First-principles data

Within HSE12+SOC, lutetium tantalum sulfide (LuTaS4) (C2/c) (+1.5% strain along [001], no Poisson relaxation) is found to have a softest optical mode frequency at q = 0 (negative if unstable) of 68.72 cm⁻¹.
Within r2SCAN+rVV10, C13H14FNO2S2Si (P-1) is found to have a minimum H–C interatomic distance of 1.08 Å, a first-neighbor distance r(C–C) of 1.21 Å, a minimum N–C interatomic distance of 1.30 Å, a minimum C–F interatomic distance of 1.38 Å, a minimum O–S interatomic distance of 1.44 Å and a minimum C–S interatomic distance of 1.73 Å.
SnHgGeO5 (C2/c) was studied in r2SCAN, where its Ge 4s electron count per atom (filled states) equals 0.5, its mean energy of the filled germanium 4s states measured from the valence band edge equals -7.15 eV, its Ge 4p electron count per atom (filled states) equals 1.0, its mean energy of the filled germanium 4p states measured from the valence band edge equals -3.98 eV, its O 2p electron count per atom (filled states) equals 5.1 and its mean energy of the filled oxygen 2p states measured from the valence band edge equals -2.39 eV.
Within r2SCAN, intermetallic LaIr4Sn6 (I-42m) is found to have a formation energy from the elements of -0.5 eV atom⁻¹.
Within r2SCAN, intermetallic LaPt2Ga (P6_3/mmc) is found to have a La 5d electron count per atom (filled states) of 2.0, a lanthanum 5d band centre (filled states only, Fermi level at zero) of -2.97 eV, a La 4f electron count per atom (filled states) of 0.2, a lanthanum 4f band centre (filled states only, Fermi level at zero) of -2.40 eV, a Pt 5d electron count per atom (filled states) of 9.0 and a platinum 5d band centre (filled states only, Fermi level at zero) of -3.46 eV.
Within r2SCAN, KAcS2O8 (P-1) is found to have an energy above the convex hull of 0.0 meV atom⁻¹, a crystal binding energy relative to isolated atoms of 5.07 eV atom⁻¹, a theoretical density of 4.55 g/cc and a spin-orbit-corrected formation energy per atom of -2.320 eV atom⁻¹.
ZnSrOSe (P6_3mc) was studied in r2SCAN, where its position of the strongest infrared absorption band equals 327 cm⁻¹, its absolute infrared intensity of the most intense band equals 690 km/mol, its total infrared intensity equals 1621 km/mol and its highest polar longitudinal optical phonon frequency equals 603 cm⁻¹.
Within PBEsol, titanium technetium antimonide (TiTc2Sb) (Fm-3m) is found to have a magnetic moment per atom of 0.0 μB/atom.
Within r2SCAN+U, Zn2FeP2O8 (P-1) is found to have a conduction-band effective mass of 0.44 m_0.
Within r2SCAN, intermetallic Ca3NiSn4 (Pmmn) is found to have a Ca 3d contribution to N(EF) in states per eV per Ca atom of 0.43, a Ni 3d contribution to N(EF) in states per eV per Ni atom of 0.50, a Sn 5s contribution to N(EF) in states per eV per Sn atom of 0.042 and a Sn 5p contribution to N(EF) in states per eV per Sn atom of 0.46.
Within r2SCAN, ScPa2B6C3 (P6/mmm) is found to have a volume of 11 Å³ per atom.
intermetallic CaMgIn (P4/nmm) was studied in r2SCAN, where its lightness in the CIE L*a*b* color space equals 87, its a* (CIELAB colour) equals -3, its CIELAB b* equals 13 and its metric chroma C*ab equals 13.
Within PBEsol+DMFT, intermetallic Ni7Ga (I4/mmm) is found to have a largest long-lived d-shell local moment in the paramagnetic state of 0.280 μ_B, a max. instantaneous d moment of 1.039 μ_B and a m*/m_band of 1.968.
Ni5SnS2 (I4/mmm) was studied in r2SCAN+rVV10, where its S 3p electron count per atom (filled states) equals 4.5 and its sulfur 3p band centre (filled states only, Fermi level at zero) equals -4.58 eV.
Within r2SCAN+rVV10, MoWTeSe3 (P-6m2) (at T = 600 K) is found to have a median mean free path of heat carriers of 56 nm, a median heat-carrier speed of 2.5 km/s and a median heat-carrier lifetime of 21 ps.
Within r2SCAN, zirconium carbide (Zr5C4) (R-3m) is found to have a computed band-gap energy of 0.0 eV.
Within r2SCAN, ZnBaSi3O8 (P-1) is found to have a shear modulus μ of 32.3 GPa, a tensile modulus of 85.7 GPa, a transverse contraction ratio of 0.33, a theoretical density of 3.64 g/cc, a bulk modulus of 78.5 GPa and a Ranganathan–Ostoja-Starzewski anisotropy index of 1.2.
An O monovacancy in scheelite-type VScO4 (I4_1/a) was studied in r2SCAN with HSE06 band edges, where its 0–0 transition energy for hole capture starting from charge state +1 equals 2.48 eV, its reorganization energy for hole capture by the q = +1 defect equals 1.03 eV, its average phonon energy for hole capture in charge state +1 equals 68 meV, its classical hole capture barrier (q = +1) equals 0.52 eV, its emission peak energy for radiative hole capture in charge state +1 equals 1.46 eV and its PL band width W(300 K) for hole capture by the +1 state equals 0.67 eV.
Pd6ThO8 (Fm-3m) was studied in r2SCAN, where its magnetic moment per atom equals 0.0 μB/atom.
Within r2SCAN+rVV10, osmium thallium chloride (OsTlCl6) (R-3m) is found to have a hole effective mass mh* harmonically averaged over directions of 1.197 m_0 and a largest local magnetic moment (spin contribution) of 1.724 μ_B.
YAsV2O8 (I-4m2) was studied in vdW-DF3-opt2, where its softest optical mode frequency at q = 0 (negative if unstable) equals -193.2 cm⁻¹.
Within r2SCAN with HSE06 band edges, a Bi monovacancy in BiB2O4F (P3_2) (in the growth regime where the defect forms most readily) (remark: further charges may be stable) is found to have a formation energy with the Fermi level at midgap of 1.72 eV.
a RuAl (110)/ζ-Fe2N-type V2C (111) stack was studied in r2SCAN+rVV10 (remark: this method failed its lab check), where its interface separation energy equals 3.99 J m⁻², its work of adhesion (limited to the metal's work of cohesion) equals 3.99 J m⁻² and its angle of contact equals 62 degrees.
HgAc2O2S2 (P-3m1) was studied in HSE06, where its computed min. direct gap equals 2.88 eV, its computed electronic band gap Eg with SOC included equals 2.78 eV and its computed direct gap Eg,dir with spin-orbit coupling included equals 2.78 eV.
CdWN2 (P63/mmc) was studied in PET-OMAD-S (machine-learned potential), where its softest optical mode frequency at q = 0 (negative if unstable) equals 35.60 cm⁻¹.
Within PBE0, the H interstitial neighboring Ta substituting for Hf in baddeleyite-type HfO2 is found to have a transition level (2+/0) above Ev of 4.04 eV, an acceptor level (0/-) above Ev of 5.37 eV and a double acceptor level (-/2-) above Ev of 5.91 eV.
β-GeS2 (P21/c) (at 300 K) was studied in r2SCAN+rVV10, where its phononic part of the thermal conductivity equals 1.3 W/m·K, its isotopically pure lattice thermal conductivity equals 1.3 W/m·K, its phonon thermal conductivity for a grain size of 100 nm equals 1.0 W/m·K, its lattice thermal diffusivity equals 0.91 mm²/s, its heat capacity at constant volume (Cv) equals 1.40 MJ/(m³ K) and its Cv-weighted anharmonic phonon linewidth as % of frequency equals 1.3.
C6H4BO2Br (C2/c) was studied in r2SCAN+rVV10, where its volume equals 11 Å³ per atom. Measurements on C6H4BO2Br (C2/c) find a volume of 12.09 Å³/atom (120 K, diffraction).
Within r2SCAN+rVV10 shifted to the HSE06 gap, BaGeF4 (P4/nmm) is found to have a refractive index extrapolated to infinite wavelength of 1.72, an ε_inf of 2.94, an optical constant n at 589 nm of 1.74, a Δn(λ → ∞) of 0.073, an optical anisotropy Δn (589 nm) of 0.085 and a Vd of 35.
SrPtSn (C2/m) was studied in r2SCAN, where its reflectance at a wavelength of 450 nm equals 38 %, its reflectance at a wavelength of 550 nm equals 48 %, its reflectance at a wavelength of 633 nm equals 54 % and its reflectance at a wavelength of 650 nm equals 55 %.
Within HSE06, lanthanum lead tin oxide (La2PbSnO6) (R3) is found to have a theoretical density of 7.130 g/cc, an average nearest-neighbor distance ⟨dNN⟩ of 2.178 Å, a unit-cell parameter a of 5.980 Å, a lattice parameter c of 15.79 Å and a ⟨dNN⟩ (Sn site, 6-fold coordination) of 2.098 Å.
Within r2SCAN, zinc aluminum sulfide (ZnAl2S4) (I-4) is found to have a compression modulus of 52 GPa.